Simulation summary

* BiNiTe in P3m1, #156: GGA-PBEsol average volume per atom 23.0 Å³ per atom
* IrScLaSrSiO₃ in P4/nmm, #129: r²SCAN average volume per atom 16.0 Å³ per atom
* Mo₂K₃O₈ in C2/m, #12: r²SCAN+U average volume per atom 17.2 Å³ per atom
* Al₄CuRh in R3̄m, #166: GGA-PBEsol average volume per atom 16.1 Å³ per atom
* TiMo2In in Cmc21: r²SCAN average volume per atom 17.8 Å³ per atom
* α-Mn₃O₄: r²SCAN+U average volume per atom 11.3 Å³ per atom; vs experiment: volume 11.25 Å³/atom (295 K, diffraction)
* pyrite-type PtN₂, -0.8% equibiaxial strain in (001): PET-MAD-S 1.6 (machine-learned potential) average volume per atom 9.2 Å³ per atom
* Hf2TiCoV4Ge4 in Amm2: r²SCAN+rVV10 average volume per atom 15.4 Å³ per atom
* VMnGa2 in F-43m: HSE06 (remark: doubtful: a missing or small moment may come from starting with too little spin, or none) average volume per atom 12.6 Å³ per atom
* CuPt-ordered Ga2PAs in R3m, at 1.5 GPa: CHGNet 0.3.0 (machine-learned potential) average volume per atom 21.5 Å³ per atom
* C₈H₄N₂Se₂ in P2₁/c, #14, P = 1 GPa: r²SCAN+D3(BJ)-ATM average volume per atom 11.6 Å³ per atom
* ordered ScSe₀.₅Te₀.₅ in P6₃/mmc, #194: GGA-PBEsol average volume per atom 22.2 Å³ per atom